Calculated properties

r2SCAN+rVV10 gives glassy La2O3–Nb2O5–BaO (44.2 mol% La2O3, 32.7 mol% Nb2O5, 23 mol% BaO) (remark: a learned potential made the glass) an electronic dielectric constant of 4.08 and a static dielectric constant of 21.6.
HSE06 hybrid DFT gives K3Mg2PaSe6 (C2/m) a calculated least direct gap of 2.91 eV, a calculated band gap with spin-orbit coupling of 2.72 eV and a calculated least direct gap with spin-orbit coupling of 2.73 eV.
r2SCAN meta-GGA predicts that VW2Cr (Fm-3m) has a mean Bader charge (V) of 0.73 e, a mean Bader charge (W) of -0.48 e and a mean Bader charge (Cr) of 0.24 e.
r2SCAN meta-GGA predicts that Y5Ir2Ag2 (Cmce) has a calculated band gap with spin-orbit coupling of 0.00 eV.
HSE06 with spin–orbit coupling predicts that gallium monoarsenide (GaAs) (P4_2/mnm) has a undoped Seebeck coefficient (600 K) of -487 μV/K and a undoped Seebeck coefficient (900 K) of -352 μV/K.
r2SCAN+rVV10 predicts that C10H16N2O4 (P2_1) has a formation energy of -0.24 eV/atom.
r2SCAN+rVV10 with HSE06 band edges gives the point defect F(Se) in barium triselenide (BaSe3) (P-42_1m) (4e site (0.19, 0.69, 0.48)) an emission width at 300 K (electron capture at charge 0) of 0.32 eV.
r2SCAN meta-GGA predicts that CaMg14Sb (Amm2) has an electrons outside the atoms per formula unit of 0.84.
rev-vdW-DF2 predicts that Ti5SSe5Te4 (P3m1) (keeping the Hf5SSe5Te4 lattice) has a density of states within about 0.4 eV of the Fermi level of 0.650 states/eV per atom.
HSE06 with spin–orbit coupling gives conduction-band electrons in Nb3Sb2Te5 (I-43m) a Seebeck coefficient at 300 K (doping 1e+18 per cm³) of -466 μV/K, a Seebeck coefficient at 300 K (doping 1e+19 per cm³) of -280 μV/K, a Seebeck coefficient at 300 K (doping 1e+20 per cm³) of -154 μV/K and a Seebeck coefficient at 300 K (doping 1e+21 per cm³) of -67 μV/K.
RS-DDH gives ThO2 (Fm-3m) (-1.5% uniaxial strain along [111]) a calculated smallest direct gap of 6.671 eV. Experiment gives unstrained ThO2 (fluorite (cubic), Fm-3m) a band gap of 5.4 eV (single crystal, spectroscopic ellipsometry).
r2SCAN+U gives Np2ClF6 (Immm) an absorption of a small sphere in water (400 to 700 nm) of 0.75 μm²/μm³ and an absorption of a small sphere in water (700 to 1350 nm) of 0.49 μm²/μm³.